Au
Ionization energy: 9.23 eV

Hg
Ionization energy: 10.44 eV

Tl
Ionization energy: 6.11 eV

Pb
Ionization energy: 7.42 eV

Bi
Ionization energy: 7.29 eV

Po
Ionization energy: 8.42 eV

At
Ionization energy: 9.32 eV

Rn
Ionization energy: 10.75 eV

Fr
Ionization energy: 4.07 eV

Ra
Ionization energy: 5.28 eV